{"compound": "ordered AgAlS0.5Se1.5", "space_group": "C2", "method": "r²SCAN", "mean electron effective mass [electron masses]": 0.19}
{"compound": "Ge1 Hf1 Mo1", "space_group": "Pnma", "method": "PBEsol+DMFT", "largest lasting moment of a d shell in the paramagnet [μB]": 0.046, "largest instantaneous moment of a d shell [μB]": 1.727, "mass enhancement of the quasiparticles": 1.064}
{"compound": "Au1 S4 Ta2", "space_group": "Imm2", "method": "r²SCAN", "electrons per atom (filled shells, Au 5d)": 9.6, "band centre from the Fermi level (filled shells, Au 5d) [eV]": -3.48, "electrons per atom (filled shells, Ta 5d)": 3.9, "electrons per atom (filled shells, S 3p)": 4.5, "band centre from the Fermi level (filled shells, S 3p) [eV]": -3.92}
{"compound": "Au1 Bi2 Np1 O8", "space_group": "P-1", "method": "r²SCAN with spin–orbit coupling", "valence spin splitting [meV]": 0.00, "valence spin splitting coefficient α [eV Å]": 0.00, "conduction spin splitting [meV]": 0.00, "conduction spin splitting coefficient α [eV Å]": 0.00}
{"compound": "Br3 Cl1 H3 I2 Li3", "space_group": "Cm", "system": "ε_biax = -0.5% in the (001) plane", "method": "PBEsol", "lowest optical phonon at the zone centre (negative if imaginary) [cm⁻¹]": 26.42, "mean electronic relative permittivity": 3.255, "long-wavelength refractive index (mean over directions)": 1.804}
{"compound": "Cu2 Ge3 O8(100) surface", "space_group": "C2/m", "system": "9.6 Å thick film", "method": "r²SCAN", "remark": "not the ground state", "largest spin moment on one atom [μB]": 0.705}
{"compound": "CdGe2O5", "space_group": "P-1", "system": "pH: 7", "method": "a Pourbaix diagram (r²SCAN, with tabulated energies of ions and oxides)", "driving force to decompose in water at pH 7 and 1.23 V [eV per atom]": 0.04, "share of its atoms other than O and H that dissolve or leave as gas at pH 7 and 1.23 V [%]": 100, "volume of the solids with oxygen that it turns into at pH 7 and 1.23 V, over its own": 0.0}
{"compound": "RhSi on Si(001), with segregated As", "method": "r²SCAN with HSE06 band edges", "remark": "this method failed its lab check", "electron barrier [eV]": 0.48, "hole barrier [eV]": 0.64}
{"compound": "ZrSnSSe3", "space_group": "P3m1", "system": "at 1 GPa", "method": "HSE06+D3", "volume [Å³ per atom]": 24.5}
{"compound": "Ti4CO5", "space_group": "C2/m", "system": "(100) surface", "method": "r²SCAN", "surface energy [J/m²]": 0.82}
{"compound": "Cl6 Na1 Tc1 Tl1", "space_group": "P-31c", "method": "r²SCAN+rVV10", "mean Bader charge (Na) [e]": 0.88, "mean Bader charge (Tl) [e]": 0.80, "mean Bader charge (Tc) [e]": 1.73, "mean Bader charge (Cl) [e]": -0.57}
{"compound": "A15 Mo3Ge", "space_group": "Pm-3n", "method": "Meep, on r²SCAN", "contrast of the mask's dense lines [%]": 93.6, "mask's difference in best focus between two pitches [nm]": 6.9}
{"compound": "Ag1 Au1 Ba4 O6", "space_group": "Cmcm", "system": "silver antisite on the barium site (AgBa), site multiplicity 8, Wyckoff letter e, coordinates 0.35 0 0", "method": "r²SCAN with HSE06 band edges", "zero phonon line (hole capture at charge -3) [eV]": 2.07, "relaxation energy (hole capture at charge -3) [eV]": 0.78, "mean phonon energy (hole capture at charge -3) [meV]": 25, "lower bound on the Huang Rhys factor (hole capture at charge -3)": 31.3, "emission peak if radiative (hole capture at charge -3) [eV]": 1.28}
{"compound": "F1 Se2 Sn1 Sr1", "space_group": "P4/nmm", "method": "r²SCAN", "bulk modulus [GPa]": 40}
{"compound": "Fe1 Mn1 Nb1 Sn1", "space_group": "F-43m", "method": "HSE06", "calculated band gap [eV]": 1.02}
{"compound": "AgCr3O8", "space_group": "C2/m", "method": "r²SCAN+U", "volume [Å³ per atom]": 13.3}
{"compound": "2H-silver aluminum oxide", "system": "silver-site europium (EuAg), in equilibrium with the competing phases the host would decompose into", "method": "r²SCAN with HSE06 band edges", "remark": "further charges may be stable", "formation energy with Fermi level in mid gap [eV]": 4.39}
{"compound": "MgWO4(010) [P2/c]/SrCaSi(100) [Pnma]", "method": "r²SCAN+rVV10", "work of separation [J/m²]": 0.93, "shortest distance across [Å]": 2.39, "interface dipole [eV]": 1.02}
{"compound": "FeVMoO7", "space_group": "P-1", "method": "r²SCAN+U", "largest atomic moment [μB]": 4.01, "magnetisation [T]": 0.00, "lead of parallel spins over the best other order [meV per magnetic atom]": -5, "measured": "ordered moment 4 μB (for Fe, at 4 K, by neutron diffraction)"}
{"compound": "ordered Mg0.5Hg0.5Te", "space_group": "Pmn21", "method": "r²SCAN+rVV10", "volume [Å³ per atom]": 34.0}
{"compound": "cubic perovskite calcium zirconium oxide", "method": "optB88-vdW", "formation energy [eV per atom]": -3.42, "measured": "CaZrO3 (Pnma): formation enthalpy -1776 kJ/mol (powder, 298.15 K, hydrofluoric acid solution calorimetry)"}
{"compound": "Bi1 Li2 Sb1 Se4", "space_group": "P2/m", "method": "HSE06", "calculated least direct gap [eV]": 1.25}
{"compound": "Ti5Pd6Sn", "space_group": "Immm", "method": "r²SCAN", "resistivity times mean free path along worst axis [×10⁻¹⁶ Ω m²]": 19.5, "spin polarisation of current [%]": 18}
{"compound": "As2 Mn1 Rh1", "space_group": "P-3m1", "method": "r²SCAN", "field gradient Vzz (As) [×10²¹ V/m²]": 3.27, "field gradient's asymmetry (As)": 0.02, "quadrupole coupling size (As) [MHz]": 24.6, "highest NQR line (As) [MHz]": 12.3}